Calculations on Cd2Zr2Zn [#139] with DFT (PBEsol) yield a minimum optical phonon frequency ω_min at the Γ point (imaginary modes negative) of 76.37 1/cm, an ab-plane electron-phonon resistivity at room temperature of 18.40 μΩ-cm, a phonon-limited resistivity along the c axis at room temperature of 61.00 μΩ-cm, an electron-phonon coupling strength λ of 0.393 and an electronic MFP λe (T = 300 K) of 6.812 nm.
With r2SCAN meta-GGA, we obtain for HfTiN [#156] a minimum optical phonon frequency ω_min at the Γ point (imaginary modes negative) of 167.8 1/cm.
Calculations on V3InC2 [#194] with HSE06 hybrid DFT yield a minimum optical phonon frequency ω_min at the Γ point (imaginary modes negative) of 63.44 1/cm.
With r2SCAN+D3(BJ), we obtain for PtO2 [P63mc] (+1% biaxial strain in the (0001) plane) a minimum optical phonon frequency ω_min at the Γ point (imaginary modes negative) of 34.72 1/cm, an average lattice thermal conductivity at room temperature of 271.2 W/m·K, a 300 K lattice thermal conductivity (LTC) transverse to the c axis of 404.7 W/m·K and an average lattice thermal conductivity of the isotopically pure crystal at room temperature of 292.4 W/m·K.
With DFT (PBEsol), we obtain for MgSb4O8 [#2] a minimum optical phonon frequency ω_min at the Γ point (imaginary modes negative) of -121.9 1/cm, a relative permittivity εr (electronic contribution, averaged over directions) of 6.285 and a n∞ (orientational average) of 2.507.
Calculations on thiourea (CH4N2S) [#62] (under an applied pressure of 4.5 GPa) with PET-OMAD-S+D3(BJ) (machine-learned potential) yield a minimum optical phonon frequency ω_min at the Γ point (imaginary modes negative) of 94.62 1/cm.
Calculations on zinc telluride [#181] (+2.4% biaxial strain in (11-20), no Poisson relaxation) with WC yield a minimum optical phonon frequency ω_min at the Γ point (imaginary modes negative) of 36.57 1/cm.
With PBEsol+D3(BJ), we obtain for Ba2ZnH6 [P-3m1] a minimum optical phonon frequency ω_min at the Γ point (imaginary modes negative) of 105.7 1/cm, a relative permittivity εr (electronic contribution, averaged over directions) of 6.420, a n∞ (orientational average) of 2.534 and a birefringence (ne − no) of -0.065.
Calculations on ScZrRu2 [P4/mmm] with DFT (PBEsol) yield a minimum optical phonon frequency ω_min at the Γ point (imaginary modes negative) of 130.0 1/cm, an ab-plane electron-phonon resistivity at room temperature of 3.555 μΩ-cm, a phonon-limited resistivity along the c axis at room temperature of 3.940 μΩ-cm, an electron-phonon coupling strength λ of 0.112 and an electronic MFP λe (T = 300 K) of 33.89 nm.
With DFT (PBEsol), we obtain for V3Mo5 [P4/mmm] a minimum optical phonon frequency ω_min at the Γ point (imaginary modes negative) of 70.19 1/cm.
Calculations on SrIn2I4 [#12] (-2.4% biaxial strain in (010), no Poisson relaxation) with r2SCAN+rVV10 yield a minimum optical phonon frequency ω_min at the Γ point (imaginary modes negative) of 27.66 1/cm.
With rVV10, we obtain for Ca2GaAl [#160] (remark: doubtful: differences from other cells or methods may come from unequal k-meshes, smearings or other settings) a minimum optical phonon frequency ω_min at the Γ point (imaginary modes negative) of 81.34 1/cm.
With DFT-LDA, we obtain for lead telluride [#136] (at the lattice parameters of HgTe) a minimum optical phonon frequency ω_min at the Γ point (imaginary modes negative) of -62.58 1/cm.
With r2SCAN meta-GGA, we obtain for half-Heusler TiPtGe [#216] (uniaxial [110] strain of +1.5%) a minimum optical phonon frequency ω_min at the Γ point (imaginary modes negative) of 190.9 1/cm, a relative permittivity εr (electronic contribution, averaged over directions) of 17.59 and a n∞ (orientational average) of 4.193.
With r2SCAN+D3(BJ)-ATM, we obtain for orthorhombic lanthanum scandate a minimum optical phonon frequency ω_min at the Γ point (imaginary modes negative) of 92.55 1/cm, a relative permittivity εr (electronic contribution, averaged over directions) of 4.634 and a n∞ (orientational average) of 2.153. In the lab, LaScO3 (Pnma) shows a refractive index of 2.15 (film, ellipsometry at 400 nm).
Calculations on HfPdGeSi [Pmn21] with HSE06 hybrid DFT yield a minimum optical phonon frequency ω_min at the Γ point (imaginary modes negative) of 69.17 1/cm.
Calculations on MgZn2SeTe2 [P3m1] (+2.4% uniaxial strain along [0001]) with DFT (PBEsol) yield a minimum optical phonon frequency ω_min at the Γ point (imaginary modes negative) of 37.82 1/cm, an average lattice thermal conductivity at room temperature of 6.377 W/m·K, a 300 K lattice thermal conductivity (LTC) transverse to the c axis of 6.641 W/m·K, a κL along the c axis at room temperature of 5.850 W/m·K and an average lattice thermal conductivity of the isotopically pure crystal at room temperature of 6.593 W/m·K.
With r2SCAN meta-GGA, we obtain for BeZn4Se5 [#119] a minimum optical phonon frequency ω_min at the Γ point (imaginary modes negative) of 56.59 1/cm, an average lattice thermal conductivity at room temperature of 13.29 W/m·K, a 300 K lattice thermal conductivity (LTC) transverse to the c axis of 14.92 W/m·K and an average lattice thermal conductivity of the isotopically pure crystal at room temperature of 13.98 W/m·K.
With PET-OMat-S (machine-learned potential), we obtain for LaZr5Al4 [#123] a minimum optical phonon frequency ω_min at the Γ point (imaginary modes negative) of 45.53 1/cm.
With DFT (PBEsol), we obtain for Ga4CO4 [#82] a minimum optical phonon frequency ω_min at the Γ point (imaginary modes negative) of 150.9 1/cm, a relative permittivity εr (electronic contribution, averaged over directions) of 4.472, a n∞ (orientational average) of 2.115 and a birefringence (ne − no) of 0.049.
With DFT-LDA, we obtain for TiNH [#216] (remark: doubtful: the cell's symmetry or starting geometry may have kept it from a lower structure) a minimum optical phonon frequency ω_min at the Γ point (imaginary modes negative) of -213.3 1/cm.
Calculations on BaIr2BP [I4mm] with DFT (PBEsol) yield a minimum optical phonon frequency ω_min at the Γ point (imaginary modes negative) of 81.73 1/cm, an ab-plane electron-phonon resistivity at room temperature of 32.13 μΩ-cm, a phonon-limited resistivity along the c axis at room temperature of 24.92 μΩ-cm, an electron-phonon coupling strength λ of 0.218 and an electronic MFP λe (T = 300 K) of 10.87 nm.
With DFT (PBEsol), we obtain for TiSi3C4 [P3m1] a minimum optical phonon frequency ω_min at the Γ point (imaginary modes negative) of 106.4 1/cm, a relative permittivity εr (electronic contribution, averaged over directions) of 10.20 and a n∞ (orientational average) of 3.193.
Calculations on Ge2ZrTiO8 [#44] with DFT (PBEsol) yield a minimum optical phonon frequency ω_min at the Γ point (imaginary modes negative) of -57.38 1/cm.
Calculations on YLuV2O8 [I-4] with DFT (PBEsol) yield a minimum optical phonon frequency ω_min at the Γ point (imaginary modes negative) of 126.0 1/cm, a relative permittivity εr (electronic contribution, averaged over directions) of 5.199, a n∞ (orientational average) of 2.280 and a birefringence (ne − no) of -0.111.
With HSE06 hybrid DFT, we obtain for SrYAl4 [#119] a minimum optical phonon frequency ω_min at the Γ point (imaginary modes negative) of 94.57 1/cm.
With SevenNet-l3i5 (machine-learned potential), we obtain for CsAgC2 [#123] a minimum optical phonon frequency ω_min at the Γ point (imaginary modes negative) of 56.42 1/cm.
Calculations on VFeRhPt [Pmmm] with PET-OMat-S (machine-learned potential) yield a minimum optical phonon frequency ω_min at the Γ point (imaginary modes negative) of 96.94 1/cm.
Calculations on Rh2CuAl3 [#156] with DFT (PBEsol) yield a minimum optical phonon frequency ω_min at the Γ point (imaginary modes negative) of 71.67 1/cm, an ab-plane electron-phonon resistivity at room temperature of 16.79 μΩ-cm, a phonon-limited resistivity along the c axis at room temperature of 60.19 μΩ-cm, an electron-phonon coupling strength λ of 0.364 and an electronic MFP λe (T = 300 K) of 5.995 nm.
With PET-MAD-S 1.6 (machine-learned potential), we obtain for Pt2CuLi [#225] a minimum optical phonon frequency ω_min at the Γ point (imaginary modes negative) of 110.8 1/cm.
Calculations on Fe2NiGa inverse Heusler alloy (at the lattice parameters of Fe2NiSi) with r2SCAN meta-GGA yield a minimum optical phonon frequency ω_min at the Γ point (imaginary modes negative) of 238.1 1/cm.
With DFT (PBEsol), we obtain for YInSc2Te2 [#99] ((001) plane strained biaxially by +1.6%) a minimum optical phonon frequency ω_min at the Γ point (imaginary modes negative) of 35.57 1/cm.